DFT results

compound; symmetry; case; theory; remark; result; expt.
B2 TiCo; Pm-3m; -; r²SCAN; -; bulk modulus B 161 GPa; bulk modulus 154 GPa
HgRuF6; P-1; -; r²SCAN; -; volume 14.3 Å3/atom; -
La7Mg; Fm-3m; -; r²SCAN; -; "G-modulus 17.4 GPa; Young's modulus E 42.7 GPa; Poisson's ratio σ 0.23; density 5.91 g/cm^3; bulk modulus under hydrostatic loading 26.0 GPa; universal anisotropy factor AU 1.9"; -
CuGaCrO4; P4122; -; r2SCAN+U; -; calculated smallest direct gap 0.86 eV; -
Ba2Cu2TeSF2; P4mm; n-type carriers; r2SCAN+SOC; -; "maximum power factor divided by relaxation time at 300 K 6.6 ×10¹⁰ W/(m K² s); maximum power factor divided by relaxation time at 600 K 21 ×10¹⁰ W/(m K² s); maximum power factor divided by relaxation time at 900 K 38 ×10¹⁰ W/(m K² s)"; -
CrRh5Al4; P4/mmm; -; r²SCAN; -; net magnetization 0.00 μB per atom; -
CrB-type calcium monosilicide; -; -3% [100] uniaxial strain; PBEsol; -; volume 22.7 Å3/atom; unstrained CaSi (Cmcm): volume 24.22 Å³/atom (diffraction)
HfTi2C2; R-3m; -; r²SCAN; -; "optical absorption per unit volume of a small spherical particle in water between 400 and 700 nm 14 μm²/μm³; optical absorption per unit volume of a small spherical particle in water between 700 and 1350 nm 6.6 μm²/μm³"; -
A-type lanthanum oxide; -; Hf(La)-V(O) pair; HSE06; -; magnetic moment (q = +2) 1 μB; -
orthorhombic potassium aluminate; -; -; LDA; -; calculated Eg (direct) 4.023 eV; -
ordered In0.5Ga2.5As2; R3m; p-type transport; HSE06+SOC; -; "thermopower S with 1e+18 carriers/cm³ at 900 K -1 uV/K; thermopower S with 1e+19 carriers/cm³ at 900 K -1 uV/K; thermopower S with 1e+21 carriers/cm³ at 900 K 4 uV/K"; -
K2Nb3O5Cl7; C2/c; -; r²SCAN; -; "Cl 3p orbital occupancy per atom 5.5; chlorine 3p band centre (filled states only, valence band top at zero) -1.16 eV"; -
KCuPuBr5; C2/c; -; r2SCAN+rVV10 shifted to the HSE06 gap; -; "n(0) 1.86; ε_inf 3.46; n(589 nm) 1.95; zero-frequency electronic birefringence Δn(0) 0.056; birefringence at 589 nm 0.089; energy at which direct absorption first reaches 1 per micrometre 2.77 eV"; -
CuIrF6; C2/c; 193Ir Mössbauer spectrum; r²SCAN; -; δ(Ir) relative to metallic Ir -1.77 mm/s; -
CuInS2; R3m; -; r²SCAN; -; "energy above the ground-state hull 70 meV/atom; cohesive energy Ec 3.62 eV per atom; density 5.13 g/cm^3"; CuInS2 (chalcopyrite, I-42d): density 4.75 g/cm³
CsPdCl3; Pm-3m; -; r2SCAN+rVV10; -; formation enthalpy -1.44 eV per atom; -
AlN (11-20) with an YMg (110) overlayer; -; -; r2SCAN+rVV10 with HSE06 band edges; this method failed a lab check: a barrier's change between two metals on one substrate; "n-type SBH 2.34 eV; p-type SBH 3.30 eV"; -
RbBe2P3O10; C2/c; -; r²SCAN; -; static εr 5.2; -
La4GeSbS2; P2/m; -; r2SCAN+rVV10; -; "CIE 1976 lightness 62; CIELAB a* 0.00; colour coordinate b* -4; CIELAB chroma C* 4"; -
C11H14ClN3O2S; P-1; -; r2SCAN+rVV10; -; "unsigned quadrupole coupling constant (QCC) of Cl 69.1 MHz; highest Cl NQR frequency 34.7 MHz"; -
Li3Tl2RhO6; C2/m; -; r²SCAN; -; "electron effective mass at 2° from the normal to the ab plane 0.66 m0; effective electron mass in the b direction 0.94 m0; electron effective mass in a direction tilted 2 degrees from the a axis 1.1 m0"; -
Sr5CoP4; Cmc21; -; r²SCAN; -; formation enthalpy -1.08 eV per atom; -
Ca2GaSi2; C2/m; -; r²SCAN; -; "Im ε_inter at ħω = 3 eV 14; Im ε_inter at ħω = 5 eV 7.6"; -
chalcopyrite BeSnP2; -; C(P); r2SCAN with HSE06 band edges; -; "transition level ε(0/−) measured from the VBM 0.04 eV; transition level ε(0/−) measured down from the CBM 1.60 eV"; -